Computed values

r²SCAN+rVV10 shifted to the HSE06 gap run on C7H3Cl2N (space group C2/m) finished: long-wavelength limit of the optical refractive index n∞ = 1.85, electronic dielectric constant = 3.42, index of refraction n for 589 nm light = 1.91, long-wavelength Δn = 0.465, birefringence (λ = 589 nm) = 0.525, reciprocal dispersive power = 20
r²SCAN shifted to the HSE06 gap run on HoB12H12 (space group C2/c) finished: long-wavelength limit of the optical refractive index n∞ = 1.96, electronic dielectric constant = 3.85, index of refraction n for 589 nm light = 1.84, long-wavelength Δn = 0.055, birefringence (λ = 589 nm) = 0.297, direct absorption onset at α = 1 μm⁻¹ = 1.63 eV
r²SCAN+U shifted to the HSE06 gap run on VTaO4 (space group C2/m) finished: long-wavelength limit of the optical refractive index n∞ = 2.04, electronic dielectric constant = 4.18, index of refraction n for 589 nm light = 2.10, long-wavelength Δn = 0.116, birefringence (λ = 589 nm) = 0.135, reciprocal dispersive power = 23
r²SCAN shifted to the HSE06 gap run on Pu2MnSrN4 (space group Cmcm) finished: long-wavelength limit of the optical refractive index n∞ = 3.47, electronic dielectric constant = 12.1, index of refraction n for 589 nm light = 3.53, long-wavelength Δn = 0.640, birefringence (λ = 589 nm) = 0.063, direct absorption onset at α = 1 μm⁻¹ = 1.35 eV
r²SCAN+rVV10 shifted to the HSE06 gap run on Cs2TiTe3 (space group Cmcm) finished: long-wavelength limit of the optical refractive index n∞ = 2.67, electronic dielectric constant = 7.13, index of refraction n for 589 nm light = 2.78, long-wavelength Δn = 0.762, birefringence (λ = 589 nm) = 0.404, direct absorption onset at α = 1 μm⁻¹ = 1.16 eV
r²SCAN+rVV10 shifted to the HSE06 gap run on Ru2OBr8 (space group C2/m) finished: long-wavelength limit of the optical refractive index n∞ = 3.43, electronic dielectric constant = 11.7, long-wavelength Δn = 2.465, birefringence (λ = 589 nm) = 1.638, direct absorption onset at α = 1 μm⁻¹ = 1.00 eV
r²SCAN shifted to the HSE06 gap run on PuSrBaO6 (space group P312) finished: long-wavelength limit of the optical refractive index n∞ = 2.02, electronic dielectric constant = 4.09, index of refraction n for 589 nm light = 2.13, long-wavelength Δn = 0.080, birefringence (λ = 589 nm) = 0.076, direct absorption onset at α = 1 μm⁻¹ = 2.47 eV
r²SCAN+rVV10 shifted to the HSE06 gap run on ZnTlRbBr4 (space group P21/m) finished: long-wavelength limit of the optical refractive index n∞ = 1.89, electronic dielectric constant = 3.57, index of refraction n for 589 nm light = 1.94, long-wavelength Δn = 0.044, birefringence (λ = 589 nm) = 0.050, reciprocal dispersive power = 25
r²SCAN+rVV10 shifted to the HSE06 gap run on CsInP (space group C2/m) finished: long-wavelength limit of the optical refractive index n∞ = 2.85, electronic dielectric constant = 8.10, index of refraction n for 589 nm light = 3.56, long-wavelength Δn = 0.416, birefringence (λ = 589 nm) = 0.886, direct absorption onset at α = 1 μm⁻¹ = 1.75 eV
r²SCAN shifted to the HSE06 gap run on MoTbB4 (space group Pbam) finished: long-wavelength limit of the optical refractive index n∞ = 5.41, electronic dielectric constant = 29.3, index of refraction n for 589 nm light = 3.88, long-wavelength Δn = 0.536, birefringence (λ = 589 nm) = 0.265, direct absorption onset at α = 1 μm⁻¹ = 0.61 eV
r²SCAN shifted to the HSE06 gap run on Mo2RuSe4 (space group P-1) finished: long-wavelength limit of the optical refractive index n∞ = 3.88, electronic dielectric constant = 15.1, index of refraction n for 589 nm light = 4.23, long-wavelength Δn = 0.176, birefringence (λ = 589 nm) = 0.516, direct absorption onset at α = 1 μm⁻¹ = 1.09 eV
r²SCAN shifted to the HSE06 gap run on VLaN3 (space group P1) finished: long-wavelength limit of the optical refractive index n∞ = 2.85, electronic dielectric constant = 8.14, index of refraction n for 589 nm light = 3.34, long-wavelength Δn = 0.303, birefringence (λ = 589 nm) = 0.646, direct absorption onset at α = 1 μm⁻¹ = 2.25 eV
r²SCAN+U shifted to the HSE06 gap run on Cr2OCl2 (space group Fddd) finished: long-wavelength limit of the optical refractive index n∞ = 1.91, electronic dielectric constant = 3.66, index of refraction n for 589 nm light = 1.96, long-wavelength Δn = 0.035, birefringence (λ = 589 nm) = 0.036, reciprocal dispersive power = 25
r²SCAN+rVV10 shifted to the HSE06 gap run on ScRb3Sb2Te6 (space group C2/m) finished: long-wavelength limit of the optical refractive index n∞ = 3.28, electronic dielectric constant = 10.7, index of refraction n for 589 nm light = 3.81, long-wavelength Δn = 0.619, birefringence (λ = 589 nm) = 0.810, direct absorption onset at α = 1 μm⁻¹ = 1.82 eV
r²SCAN shifted to the HSE06 gap run on SrEu2As2O8 (space group R-3m) finished: long-wavelength limit of the optical refractive index n∞ = 1.86, electronic dielectric constant = 3.45, index of refraction n for 589 nm light = 1.91, long-wavelength Δn = 0.015, birefringence (λ = 589 nm) = 0.019, direct absorption onset at α = 1 μm⁻¹ = 3.26 eV
r²SCAN+rVV10 shifted to the HSE06 gap run on NpLiCsSe3 (space group Cmcm) finished: long-wavelength limit of the optical refractive index n∞ = 2.31, electronic dielectric constant = 5.35, index of refraction n for 589 nm light = 2.61, long-wavelength Δn = 0.255, birefringence (λ = 589 nm) = 0.496, direct absorption onset at α = 1 μm⁻¹ = 2.15 eV
r²SCAN shifted to the HSE06 gap run on AuSrLiS2 (space group P2/c) finished: long-wavelength limit of the optical refractive index n∞ = 2.30, electronic dielectric constant = 5.30, index of refraction n for 589 nm light = 2.43, long-wavelength Δn = 0.202, birefringence (λ = 589 nm) = 0.230, reciprocal dispersive power = 13
r²SCAN shifted to the HSE06 gap run on Re2NaKO8 (space group C2/m) finished: long-wavelength limit of the optical refractive index n∞ = 1.82, electronic dielectric constant = 3.31, index of refraction n for 589 nm light = 1.86, long-wavelength Δn = 0.035, birefringence (λ = 589 nm) = 0.037, reciprocal dispersive power = 32
r²SCAN shifted to the HSE06 gap run on La3BiSn4O14 (space group R-3m) finished: long-wavelength limit of the optical refractive index n∞ = 2.05, electronic dielectric constant = 4.19, index of refraction n for 589 nm light = 2.09, long-wavelength Δn = 0.021, birefringence (λ = 589 nm) = 0.025, reciprocal dispersive power = 32
r²SCAN+U+rVV10 shifted to the HSE06 gap run on KSrVCl6 (space group P-31c) finished: long-wavelength limit of the optical refractive index n∞ = 1.68, electronic dielectric constant = 2.83, index of refraction n for 589 nm light = 1.71, long-wavelength Δn = 0.021, birefringence (λ = 589 nm) = 0.021, reciprocal dispersive power = 29
r²SCAN shifted to the HSE06 gap run on Cu5SnO4(BO3)2 (space group P21/c) finished: long-wavelength limit of the optical refractive index n∞ = 2.01, electronic dielectric constant = 4.04, index of refraction n for 589 nm light = 2.08, long-wavelength Δn = 0.193, birefringence (λ = 589 nm) = 0.227, reciprocal dispersive power = 18
r²SCAN shifted to the HSE06 gap+SOC run on Pb8InRb5 (space group R-3m) finished: long-wavelength limit of the optical refractive index n∞ = 5.04, electronic dielectric constant = 25.4, index of refraction n for 589 nm light = 2.95, long-wavelength Δn = 1.121, birefringence (λ = 589 nm) = 1.505, direct absorption onset at α = 1 μm⁻¹ = 0.47 eV
r²SCAN shifted to the HSE06 gap run on Nb5Cs3O14 (space group P31m) finished: long-wavelength limit of the optical refractive index n∞ = 1.85, electronic dielectric constant = 3.41, index of refraction n for 589 nm light = 1.88, long-wavelength Δn = 0.012, birefringence (λ = 589 nm) = 0.004, reciprocal dispersive power = 33
r²SCAN+rVV10 shifted to the HSE06 gap run on C8H6N6NiZn (space group C2/c) finished: long-wavelength limit of the optical refractive index n∞ = 1.63, electronic dielectric constant = 2.65, index of refraction n for 589 nm light = 1.65, long-wavelength Δn = 0.176, birefringence (λ = 589 nm) = 0.184, reciprocal dispersive power = 42
r²SCAN+U shifted to the HSE06 gap run on MgV4Sb2(PO4)6 (space group C2) finished: long-wavelength limit of the optical refractive index n∞ = 1.99, electronic dielectric constant = 3.94, index of refraction n for 589 nm light = 2.01, long-wavelength Δn = 0.298, birefringence (λ = 589 nm) = 0.442, direct absorption onset at α = 1 μm⁻¹ = 1.34 eV
r²SCAN shifted to the HSE06 gap run on AuLa4LiO8 (space group Cmmm) finished: long-wavelength limit of the optical refractive index n∞ = 2.08, electronic dielectric constant = 4.33, index of refraction n for 589 nm light = 2.13, long-wavelength Δn = 0.139, birefringence (λ = 589 nm) = 0.158, reciprocal dispersive power = 31
r²SCAN+rVV10 shifted to the HSE06 gap run on SnMgAcBr (space group R-3m) finished: long-wavelength limit of the optical refractive index n∞ = 3.29, electronic dielectric constant = 10.8, index of refraction n for 589 nm light = 4.64, long-wavelength Δn = 0.211, birefringence (λ = 589 nm) = 0.474, direct absorption onset at α = 1 μm⁻¹ = 1.40 eV
r²SCAN+U shifted to the HSE06 gap run on BFO (space group C2/m) finished: long-wavelength limit of the optical refractive index n∞ = 2.47, electronic dielectric constant = 6.11, index of refraction n for 589 nm light = 2.60, long-wavelength Δn = 0.097, birefringence (λ = 589 nm) = 0.118, reciprocal dispersive power = 15; vs expt.: BiFeO3 (R3c): refractive index = 2.6 (film, at 635 nm, approximate, on quartz, grown at 700 °C, transmission); BiFeO3 (R3c): size of the birefringence = 0.34 (at 550 nm, optically negative, 297 K, retardation measured on an oblique cut)
r²SCAN shifted to the HSE06 gap run on Ga4CaSrO8 (space group Imm2) finished: long-wavelength limit of the optical refractive index n∞ = 1.76, electronic dielectric constant = 3.11, index of refraction n for 589 nm light = 1.79, long-wavelength Δn = 0.040, birefringence (λ = 589 nm) = 0.043, reciprocal dispersive power = 41
r²SCAN+rVV10 shifted to the HSE06 gap run on Sn3S4 (space group C2/m) finished: long-wavelength limit of the optical refractive index n∞ = 3.54, electronic dielectric constant = 12.6, index of refraction n for 589 nm light = 3.86, long-wavelength Δn = 0.236, birefringence (λ = 589 nm) = 1.228, direct absorption onset at α = 1 μm⁻¹ = 0.75 eV
r²SCAN+U shifted to the HSE06 gap run on VZnLiF6 (space group P321) finished: long-wavelength limit of the optical refractive index n∞ = 1.53, electronic dielectric constant = 2.34, index of refraction n for 589 nm light = 1.54, long-wavelength Δn = 0.008, birefringence (λ = 589 nm) = 0.007, reciprocal dispersive power = 67
r²SCAN+rVV10 shifted to the HSE06 gap run on europium dibromide (space group P4/n) finished: long-wavelength limit of the optical refractive index n∞ = 1.88, electronic dielectric constant = 3.54, index of refraction n for 589 nm light = 1.93, long-wavelength Δn = 0.016, birefringence (λ = 589 nm) = 0.017, reciprocal dispersive power = 26